{"compound": "Cu9Hg2Ge", "space_group": "P4/mmm", "method": "MACE-MPA-0 (machine-learned potential)", "softest optical mode frequency at q = 0 (negative if unstable) [cm^-1]": 55.19}
{"compound": "Ag6InO8Cl", "space_group": "Fm-3m", "method": "r2SCAN meta-GGA", "L*": 64, "CIELAB a*": -10, "yellowness (b*)": -6, "C*": 11}
{"compound": "TaB₂ (tantalum boride)", "space_group": "R-3m", "method": "OFR2", "computed Eg [eV]": 0.00, "lab value": "TaB2 (P6/mmm): band gap 0 eV (metallic, no gap)"}
{"compound": "AlTaO₄ (aluminum tantalum oxide)", "space_group": "Pbcn", "system": "substitutional F on the O site (F(O)), on the 8d position, fractional coordinates 0.23, 0.19, 0.08", "method": "r2SCAN with HSE06 band edges", "remark": "further charges may be stable", "no. of unpaired e⁻ (charge +1)": 0.00, "no. of unpaired e⁻ (charge 0)": 1}
{"compound": "RuAl₂(111)/AgInO₂(01-12) junction", "method": "r2SCAN+rVV10", "work of interfacial separation [J/m2]": 2.10, "minimum atom–atom distance between film and substrate [Å]": 1.77, "potential step due to the interface dipole [eV]": -0.42}
{"compound": "intermetallic CoGaAl", "space_group": "Cmcm", "method": "r2SCAN meta-GGA", "density ρ [g/cm³]": 5.91, "energy relative to competing phases [meV per atom]": 32, "atomisation energy per atom [eV per atom]": 4.05, "DOS at the Fermi level [per eV per atom]": 0.31}
{"compound": "intermetallic MnFe₃", "space_group": "P6₃/mmc", "system": "iron–manganese anti-site defect pair, charge: 0", "method": "r2SCAN meta-GGA", "formation energy of a pair of neighbouring anti-site defects [eV]": 0.00}
{"compound": "intermetallic CaY₂Ir₂", "space_group": "P4/mbm", "method": "r2SCAN meta-GGA", "elastic constant C11 [GPa]": 132, "elastic constant C12 [GPa]": 68.5, "elastic constant C13 [GPa]": 82.2, "elastic constant C33 [GPa]": 111, "elastic constant C44 [GPa]": 34.5, "elastic constant C66 [GPa]": 37.4}
{"compound": "Pd₅P (palladium phosphide)", "space_group": "Cmme", "method": "r2SCAN meta-GGA", "density of states N(E) averaged over approximately EF ± 0.4 eV [states/eV per atom]": 0.805}
{"compound": "D88 Zr₅Si₃", "system": "substitutional In on the Zr site (In(Zr)) (15-fold site), 1 of 20 replaced", "method": "r2SCAN+SOC", "remark": "doubtful: it includes the strain energy of another functional's geometry", "energy of substitution [eV]": 1.95}
{"compound": "MoO₃ (molybdenum oxide)", "space_group": "I23", "method": "r2SCAN meta-GGA", "computed Eg [eV]": 1.89, "lab value": "MoO3 (orthorhombic alpha-MoO3, Pnma): band gap 3.2 eV"}
{"compound": "CaTeF₆", "space_group": "Fm-3m", "method": "r2SCAN meta-GGA", "elastic constant C11 [GPa]": 148, "elastic constant C12 [GPa]": 11.2, "elastic constant C44 [GPa]": 7.1}
{"compound": "Cs₂RbFe(CN)₆(010) surface", "space_group": "P2₁/c", "system": "terminated by N (out of CN₂) over CN (out of CN₂), C, Cs, N, C, RbFe, C, N, Cs, C, CN₂, CN₂ and C", "method": "r2SCAN meta-GGA", "local magnetic moment of the topmost Fe atoms [μB]": 0.87}
{"compound": "intermetallic CoPd₇", "space_group": "I4/mmm", "method": "DFT (PBEsol)", "remark": "without LO-TO splitting", "highest-frequency Γ mode without LO–TO splitting [cm^-1]": 231}
{"compound": "Pb₂HgCl₄ (lead mercury chloride)", "space_group": "C2/m", "method": "r2SCAN+rVV10", "CB effective mass me* at 19° from the a* direction [mₑ]": 0.17, "electron effective mass along a direction 19° from [001] [mₑ]": 0.52, "electron effective mass me* along the b direction [mₑ]": 0.56}
{"compound": "ScPbIO₆", "space_group": "P312", "method": "WC", "V/N [Å3/atom]": 15.0}
{"compound": "LiZnN (lithium zinc nitride)", "space_group": "F-43m", "method": "PBE0", "V/N [Å3/atom]": 9.6, "lab value": "volume 9.67 Å³/atom (diffraction)"}
{"compound": "a-SiO₂ with a Mo₃Nb overlayer", "method": "r2SCAN with HSE06 band edges", "remark": "a learned potential made the glass; doubtful", "p-SBH [eV]": 5.156}
{"compound": "intermetallic Ag₂Bi", "space_group": "Fd-3m", "method": "r2SCAN meta-GGA", "formation enthalpy [eV per atom]": 0.10}
{"compound": "intermetallic TiCu₂Zn", "space_group": "Fm-3m", "method": "r2SCAN meta-GGA", "⟨q_Bader⟩(Ti) [e]": 1.38, "⟨q_Bader⟩(Cu) [e]": -0.64, "⟨q_Bader⟩(Zn) [e]": -0.09}
{"compound": "Rb2CaSe2O8", "space_group": "R-3m", "method": "DFT (PBEsol)", "me* [mₑ]": 0.50}
{"compound": "RbK₂RhH₆ (rubidium potassium rhodium hydride)", "space_group": "Fm-3m", "method": "r2SCAN meta-GGA", "highest H NQR frequency [MHz]": 0.064}
{"compound": "ScNi2", "space_group": "Fd-3m", "system": "(110) surface, ending in half a plane of Ni over ScNi", "method": "r2SCAN meta-GGA", "surface energy [J/m2]": 2.10}
{"compound": "Sr₂FeRuO₆ (strontium iron ruthenium oxide)", "space_group": "Fm-3m", "method": "r2SCAN+U", "conduction-band density-of-states effective mass [mₑ]": 4.8, "electron effective density of states (Nc) at 300 K [cm⁻³]": 2.7e+20, "energy difference from the first conduction band to the next with the same spin [eV]": 0.07, "hole effective mass [mₑ]": 2.3, "hole density-of-states effective mass [mₑ]": 6.8, "VB effective density of states at 300 K [cm⁻³]": 4.5e+20}